DFT results

Ca2Pd3PtSb4 (space group #115), 121Sb Mössbauer parameters by r2SCAN meta-GGA => mean IS (vs. InSb) 0.34 mm/s
LuHf2ZrN5 (space group #36) by r2SCAN meta-GGA => shear modulus G 124 GPa, Young's modulus 313 GPa
lead pyroantimonate (space group #12) by SevenNet-0 (machine-learned potential) => volume per atom 19 Å^3/atom; vs experiment: Pb2Sb2O7 (Fd-3m): volume 12.78 Å³/atom (diffraction)
Sr2ZnWO6 (space group Fm-3m) by r2SCAN meta-GGA => energy separation between the two highest valence bands 0.00 eV
BaLa2MnSe5 (space group #140) by r2SCAN+rVV10 => average electron effective mass 0.55 m_e
LaCoInGaBi (space group Pmmm), 1 + 1 superlattice by DFT-LDA => volume per atom 23 Å^3/atom
Mg3Ni8Sn (space group #160) by r2SCAN meta-GGA => density of states at the Fermi level with spin-orbit coupling 0.91 per eV per atom
Cs6InAs3 (space group P21/m) by r2SCAN+rVV10 => Cs-projected mean phonon frequency 57 cm⁻¹, In-projected mean phonon frequency 112 cm⁻¹, As-projected mean phonon frequency 103 cm⁻¹
CoNi2InN (space group #123) by r2SCAN meta-GGA => slope of ln(magnetic moment) vs. ln(volume) 1.69, B 197 GPa
YBi2TaO8 (space group #65) by r2SCAN meta-GGA (remark: has imaginary modes; may be too low, without LO-TO splitting) => maximum phonon frequency 739 cm⁻¹
K2ZnBr3Cl (space group #11) by r2SCAN+rVV10 => DOS effective mass md* of the conduction band 0.41 m_e, electron effective density of states (Nc) at room temperature 6.5e+18 cm^-3, spacing of the two lowest CBs 1.21 eV, hole mass 1.1 m_e, hole density-of-states effective mass 3.4 m_e, Nv at room temperature 1.6e+20 cm^-3
trigonal BaSb2O6 (11-20)/cubic CdS (100) interface by r2SCAN+rVV10 => W_sep 1.17 J m-2, d_min (film–substrate) 2.13 Å, interface dipole -1.06 eV